First-principles data

r2SCAN+rVV10 run on CaYb2SbBr3 in P4/mmm, #123, 121Sb Mössbauer spectroscopy finished: Sb isomer shift relative to InSb = 1.87 mm/s, quadrupole coupling eQV_zz at the Sb site = 0.00 mm/s, principal component of the electric field gradient at the antimony site = -0.005 ×10²¹ V/m², EFG asymmetry (Sb) = 0.00
r2SCAN + spin-orbit coupling run on MnPtZn4 in Cmmm, #65 finished: magnetic anisotropy constant K = 2.56 MJ/m³, E_MCA = 1.4 meV per magnetic atom
r²SCAN run on Sc3Zr3PdTe2 in P-62m, #189 finished: principal component of the electric field gradient at the scandium site = -3.67 ×10²¹ V/m², EFG asymmetry (Sc) = 0.52, Sc quadrupolar coupling magnitude = 19.5 MHz, highest-frequency Sc NQR line = 4.07 MHz, principal component of the electric field gradient at the zirconium site = -4.86 ×10²¹ V/m², EFG asymmetry (Zr) = 0.61
DD-RSH-CAM run on AgCuHgSiS4 in I-4, #82, silver vacancy finished: acceptor ionization energy (0/-) = 0.06 eV, (0/-) defect level below the bottom of the conduction band = 1.84 eV
r²SCAN run on CoNi7 in Fm-3m, #225 finished: crystallographic density D_x = 9.23 g cm⁻³, signed distance to the hull of all other phases (positive above) = 11 meV/atom, cohesive energy of the solid = 4.66 eV atom⁻¹, density of states at the Fermi energy = 1.00 per eV per atom
r²SCAN run on Fe5Al3 in Cmmm, #65 finished: mean atoms-in-molecules (AIM) charge on Fe = -0.81 e, mean atoms-in-molecules (AIM) charge on Al = 1.35 e
r2SCAN+rVV10 run on amorphous Al62Y15Zr13La10 oxide (remark: a learned potential made the glass) finished: dens. = 4.144 g cm⁻³, Young's modulus E = 114.312 GPa, mean cationic coordination number ⟨CN⟩ = 5.179, bond length (mean) = 2.045 Å, ΔE_form = -3.447 eV atom⁻¹
r2SCAN+rVV10 run on Si2H6Se in P43212, #96 finished: mean atoms-in-molecules (AIM) charge on Si = 2.65 e, mean atoms-in-molecules (AIM) charge on H = -0.68 e, mean atoms-in-molecules (AIM) charge on Se = -1.23 e
r2SCAN+U+rVV10 run on RbLiMnCl4 in P21/m finished: calculated minimum direct band gap = 4.81 eV
r²SCAN run on SrAu4 in C2/m, #12 finished: formation energy from the elements = -0.49 eV atom⁻¹
r²SCAN run on Gd4RhCd in F-43m finished: modulus of rigidity = 27.5 GPa, elastic modulus = 71.3 GPa, Poisson's ratio = 0.29, crystallographic density D_x = 8.69 g cm⁻³, modulus of hydrostatic compression = 58.0 GPa, universal elastic anisotropy index = 0.00
r²SCAN run on LaSc3Al4 in Pmma, #51 finished: average volume per atom = 21.4 Å^3/atom
r2SCAN+U+rVV10 run on Rb4NaMn3Br12 in Im-3m, #229 finished: principal component of the electric field gradient at the rubidium site = -0.14 ×10²¹ V/m², EFG asymmetry (Rb) = 0.00, Rb quadrupolar coupling magnitude = 0.467 MHz, highest-frequency Rb NQR line = 0.233 MHz, principal component of the electric field gradient at the sodium site = 0.00 ×10²¹ V/m², principal component of the electric field gradient at the manganese site = -3.55 ×10²¹ V/m²
r²SCAN run on FeAsP in Pmn21, #31 (remark: signs depend on the cell's orientation) finished: r23 (ionic) = -0.47 pm/V, r33 (ionic) = -0.41 pm/V, r13 (ionic) = -0.22 pm/V, r42 (ionic) = -0.09 pm/V, r51 (ionic) = 0.13 pm/V
r²SCAN run on Mg3HgZn3S7 in R3m, #160 finished: average volume per atom = 21.7 Å^3/atom
r2SCAN+U+rVV10 run on CoPuBr6 in C2/m, #12 finished: magnitude of the Co spin magnetic moment with spin-orbit coupling = 2.65 Bohr magnetons, magnitude of the Pu spin magnetic moment with spin-orbit coupling = 3.82 Bohr magnetons
r2SCAN with HSE06 band edges run on amorphous HfO2/Lu3Y interface (remark: a learned potential made the glass; doubtful) finished: p-type Schottky barrier height = 4.492 eV
r²SCAN run on Sr3AgAl3 in C2/m, #12 finished: ε′(633 nm) = -3.7, ε_2 at 633 nm = 13
HSE06 run on CsK2OsO4 in I-4m2, #119 finished: calculated minimum direct band gap = 1.78 eV
MACE-MPA-0 (machine-learned potential) run on Y3RhPd2InSn2 in Cm, #8, neutral interstitial palladium, 27-atom simulation cell, with respect to the elemental phases (remark: doubtful: it relaxed to a cell whose proportions differ from the given one's by over 8%) finished: formation energy E_f = 1.15 eV
r²SCAN run on Rh4GeAs3 in Pm (remark: metallic, and in good metals electrons carry most of the heat) finished: Pugh's ratio B/G = 2.38, longitudinal wave speed c_L = 5.36 km/s, transverse elastic wave velocity v_t = 2.78 km/s, average sound speed v_avg = 3.12 km/s, Debye characteristic temperature = 373 K, minimum lattice contribution to the thermal conductivity = 0.98 W/m-K
r²SCAN run on YCoC in P42/mmc finished: magnetic moment = 0.00 μ_B/atom
BEEF-vdW run on SnPbGe2 in Cm, #8 finished: mean density of states in a window of roughly ±0.4 eV centred on E_F = 0.143 states/eV per atom
r²SCAN run on LaMgRhGe2 in I-4m2, #119 finished: ε′(633 nm) = 1.9, ε_2 at 633 nm = 16
r2SCAN+U run on KRaUO4 in I4mm, #107 finished: energy above the convex hull = 0.0 meV/atom, crystallographic density D_x = 7.13 g cm⁻³
r²SCAN run on Au6ZnSn2 in Cmmm finished: spectral width of the hyperbolic regime = 0.00 eV, avg. Im ε_inter for λ from 800 to 2500 nm = 73
r²SCAN run on Sc2Zr3Sn3B in P63/mcm, #193 finished: compression modulus = 100 GPa
r²SCAN run on La2MgNi2 in P4/mbm, #127 (remark: without LO-TO splitting) finished: highest Γ-point phonon frequency = 213 1/cm
PET-OMat-S (machine-learned potential) run on Sc2Co3Si in P63/mmc finished: average volume per atom = 13.6 Å^3/atom [measured: volume 13.96 Å³/atom (diffraction)]
LDA run on HfV2O4 in I41/amd, #141 finished: magnetic moment = 0.00 μ_B/atom
r²SCAN run on BaAuSi in P213 finished: σ_abs/V for a small spherical nanoparticle in water at λ = 400–700 nm = 13 μm²/μm³, σ_abs/V for a small spherical nanoparticle in water at λ = 700–1350 nm = 7.0 μm²/μm³
r2SCAN with HSE06 band edges run on La3GaO6 in Cmc21, #36, lanthanum vacancy, site multiplicity 8, Wyckoff letter b, coordinates 0.19, 0.39, 0.04 finished: acceptor ionization energy (0/-) = 1.57 eV, (0/-) defect level below the bottom of the conduction band = 3.91 eV, (-/3-) defect level above the top of the valence band = 1.71 eV, (-/3-) defect level below the bottom of the conduction band = 3.77 eV